Simulation summary

crystal & space group & case & functional & remark & result & experiment \\
\hline
HfTlLiCl₆ & P3̄1c, No. 163 & - & r²SCAN+rVV10 shifted to the HSE06 gap & - & zero-frequency electronic refractive index 1.84; electronic dielectric constant 3.39; 589 nm refractive index 1.89; long-wavelength refractive-index anisotropy 0.027; Δn(589 nm) 0.033; Abbe coefficient 25 & - \\
NdCeNa₂Se₄ & P2/m, No. 10 & - & HSE06 & 4f levels left out & calculated energy gap 2.66 eV & - \\
Al₂Cu₆Ca₃ & Im3̄m, No. 229 & - & r2SCAN & - & unscreened plasma energy of the conduction electrons 4.23 eV; lowest-energy plasmon 12.28 eV; LSPR quality factor −ε′/ε″ (λ = 633 nm) 1.0; solar-weighted absorptance of an optically thick sample 33 %; luminous transmittance T_lum for a 10 nm thin film 40 %; average imaginary part of the interband relative permittivity (800–2500 nm) 32 & - \\
Zn₂TeS & P4̄m2, No. 115 & electrons in the conduction band & r²SCAN+SOC & - & S (600 K, doping 1e+18 cm⁻³) -361 μV/K; S (600 K, doping 1e+19 cm⁻³) -178 μV/K; S (600 K, doping 1e+20 cm⁻³) -60 μV/K & - \\
(001) Co₇Nb₂ surface & C2/m, No. 12 & slab thickness = 17.5 Å & HSE03 & doubtful: the cells may be in different spin or electronic states, so their differences needn't come from the stated change & total magnetic moment per atom 1.23 Bohr magnetons per atom & - \\
YP₅O₁₄ & Pnma, No. 62 & - & r²SCAN shifted to the HSE06 gap & - & refractive index n along [100] at λ = 589 nm 1.61; refractive index at 589 nm for light polarized along b 1.61; refractive index n_c at 589 nm 1.63 & - \\
ZnBaSi & P6₃/mmc, No. 194 & - & r2SCAN & - & interband part of Im ε(ω) at a photon energy of 0.5 eV 13; interband part of Im ε(ω) at a photon energy of 0.75 eV 8.5; interband part of Im ε(ω) at a photon energy of 1 eV 6.1; interband part of Im ε(ω) at a photon energy of 1.25 eV 18; interband part of Im ε(ω) at a photon energy of 1.5 eV 18; interband part of Im ε(ω) at a photon energy of 2 eV 10 & - \\
Y3SiC & Pm-3m & on the lattice of Sc3SiC & r2SCAN & - & density of states N(E) averaged over approximately E_F ± 0.2 eV 0.306 states/eV per atom & - \\
Zn₂CdMg₂Te₅ & I4̄m2, No. 119 & p-type carriers & HSE06+SOC & - & S (300 K, doping 1e+18 cm⁻³) 457 μV/K; S (300 K, doping 1e+19 cm⁻³) 272 μV/K; S (300 K, doping 1e+20 cm⁻³) 126 μV/K; S (300 K, doping 1e+21 cm⁻³) 32 μV/K & - \\
MnAs3 & Im-3 & - & r2SCAN & - & mass density 5.61 g/cm3; energy above the convex hull of competing phases 61 meV atom⁻¹; E_coh 3.12 eV per atom; Fermi-level density of states 0.40 per eV per atom & - \\
Sr3Ga2SbO9 & P-3m1 & - & r2SCAN & - & Fermi-level DOS projected onto Sr 4d orbitals (per eV per Sr atom) 0.023; Fermi-level DOS projected onto Ga 4s orbitals (per eV per Ga atom) 0.00; Fermi-level DOS projected onto Ga 4p orbitals (per eV per Ga atom) 0.004; Fermi-level DOS projected onto Sb 5s orbitals (per eV per Sb atom) 0.00; Fermi-level DOS projected onto Sb 5p orbitals (per eV per Sb atom) 0.002; Fermi-level DOS projected onto O 2p orbitals (per eV per O atom) 0.36 & - \\
Rb₂Zn₃Se₄O₁₂ & P2₁/c, No. 14 & - & rVV10 & - & calculated minimum vertical gap between the valence and conduction bands 3.87 eV & - \\
Sn₁₂Pt₄Ba & Im3̄, No. 204 & - & r2SCAN & - & ratio of absorption cross-section to particle volume for a small sphere suspended in water at wavelengths of 400 to 700 nm 14 μm²/μm³; ratio of absorption cross-section to particle volume for a small sphere suspended in water at wavelengths of 700 to 1350 nm 5.6 μm²/μm³ & - \\
SrMnSbF & P4/nmm & at 300 K & r2SCAN & - & frequency ω at which the normalized cumulative κ_L reaches 50% 49 cm-1; frequency ω at which the normalized cumulative κ_L reaches 90% 117 cm-1 & - \\
AuSb & Fm3̄m, No. 225 & - & r2SCAN & - & interband part of Im ε(ω) at a photon energy of 0.5 eV 30; interband part of Im ε(ω) at a photon energy of 0.75 eV 31; interband part of Im ε(ω) at a photon energy of 1 eV 26; interband part of Im ε(ω) at a photon energy of 1.25 eV 20; interband part of Im ε(ω) at a photon energy of 1.5 eV 18; interband part of Im ε(ω) at a photon energy of 2 eV 17 & - \\
K₃AsSe₃ & P2₁3, No. 198 & - & r²SCAN+rVV10 & - & VB1–VB2 splitting 0.00 eV & - \\
Be₂TeSe & I4̄2d, No. 122 & F incorporated on the Se sublattice (F(Se)) & r²SCAN with HSE06 band edges & - & (0/+) CTL above the VBM 2.14 eV; (0/+) CTL below the CBM 0.81 eV; (−/0) CTL above the VBM 2.17 eV; (−/0) CTL below the CBM 0.78 eV & - \\
Bi₂CaF₁₁ & Ibam, No. 72 & - & HSE06 & - & calculated band gap in the presence of spin-orbit coupling 0.00 eV & - \\
VZnSrF₆ & P312, No. 149 & - & HSE06 & - & calculated minimum vertical gap between the valence and conduction bands 2.92 eV & - \\
Rb4CdBr6 & R-3c & (01-12) surface, ending in Br over 2 Rb, from the bulk band edges & r²SCAN+rVV10 & - & surface ionization potential 6.84 eV & - \\
CdAuAs & P3m1, No. 156 & - & r2SCAN & without LO-TO splitting & top zone-centre optical mode 139 cm-1 & - \\
Sc₂Se₃ & R3̄, No. 148 & - & r2SCAN & without LO-TO splitting & top zone-centre optical mode 312 cm-1 & - \\
CrCeB₄ & Pbam, No. 55 & - & r2SCAN & - & calculated energy gap 0.00 eV & band gap 0 eV (metallic, no gap) \\
CrMg₂BiO₆ & Cmcm, No. 63 & - & r²SCAN+U & - & incompressibility 87 GPa & - \\